- WMg3O6 (space group P2_1/c): r2SCAN+U mean atomic volume 9.9 Å³/atom
- C6Cl2N2S4 (space group P2_1/c): rVV10 mean atomic volume 16.5 Å³/atom; vs observed: volume = 16.90 Å³/atom (293 K, diffraction)
- KRb2TeH (space group P4/mmm), +3% uniaxial strain parallel to [100]: WC mean atomic volume 33.4 Å³/atom
- ScNiRuSn (space group F-43m): r2SCAN mean atomic volume 15.8 Å³/atom
- BiMgRbCl6 (space group P312): PBEsol mean atomic volume 31.7 Å³/atom
- Al2Si2B2O10N2PH (space group P1): r2SCAN mean atomic volume 11.4 Å³/atom
- Hg3CdSTe3 (space group Amm2): vdW-DF-cx mean atomic volume 31.7 Å³/atom
- VO (space group C2/m): r2SCAN+U mean atomic volume 10.7 Å³/atom; vs observed: VO (Fm-3m): volume = 8.74 Å³/atom (diffraction)
- NiMnSb6 (space group C2/m): r2SCAN mean atomic volume 25.6 Å³/atom
- AgSrBaP (space group F-43m): HSE06 mean atomic volume 29.3 Å³/atom
- Ir2ScO6 (space group P-31m): r2SCAN mean atomic volume 11.3 Å³/atom
- AlCuSe2 (space group P6_3/mmc): PET-OMAD-S (machine-learned potential) mean atomic volume 21.6 Å³/atom; vs observed: AlCuSe2 (I-42d): volume = 21.54 Å³/atom (diffraction)
- AgGdSe2 (space group R-3m): r2SCAN mean atomic volume 24.5 Å³/atom
- Sn3Pb4S6Se (space group Cm): SG4 mean atomic volume 24.9 Å³/atom
- Si3GeS6Se2 (space group P1): optB88-vdW mean atomic volume 25.2 Å³/atom
- montroydite (HgO): PET-OMat-S+D3(BJ) (machine-learned potential) mean atomic volume 16.9 Å³/atom; vs observed: volume = 16.07 Å³/atom (diffraction)
- Rh6TaZr5 (space group C2/m): r2SCAN mean atomic volume 17.8 Å³/atom
- Ta2InSe4 (space group Imm2): r2SCAN+rVV10 mean atomic volume 24.4 Å³/atom
- InCuSSe (space group I2_12_12_1), -1.5% uniaxial strain parallel to [001]: r2SCAN+SOC mean atomic volume 22.7 Å³/atom
- CaPdAuGe2 (space group I-4m2): r2SCAN mean atomic volume 19.5 Å³/atom
- ThRh2Ge2 (space group I4/mmm): r2SCAN mean atomic volume 18.1 Å³/atom
- ordered CaTe0.5Se0.5 (space group P4/mmm): r2SCAN+rVV10 mean atomic volume 29.0 Å³/atom
- Rh3ZrY2 (space group P-3m1): PET-OMat-S (machine-learned potential) mean atomic volume 19.4 Å³/atom
- LuSbO4 (space group P2/c): MACE-MPA-0 (machine-learned potential) mean atomic volume 12.8 Å³/atom
- InBi4Se7 (space group R-3m): r2SCAN+rVV10 mean atomic volume 29.1 Å³/atom
- SnOsTaLi (space group F-43m): r2SCAN mean atomic volume 15.8 Å³/atom
- AgNa3I3Br (space group Pm-3m): PBEsol mean atomic volume 29.3 Å³/atom
- CuLi2O2 (space group Immm): r2SCAN mean atomic volume 9.7 Å³/atom; vs observed: volume = 9.62 Å³/atom (diffraction)
- Ni3In7 (space group Im-3m): r2SCAN mean atomic volume 19.4 Å³/atom
- Sc7Si3 (space group R-3): r2SCAN mean atomic volume 20.9 Å³/atom
- Pd9MoTa2 (space group P4/mmm), biaxially strained by +1.2% in the (001) plane: MACE-MPA-0 (machine-learned potential) mean atomic volume 15.8 Å³/atom
- WFeSr2Se6 (space group Fm-3m): AM05 mean atomic volume 24.1 Å³/atom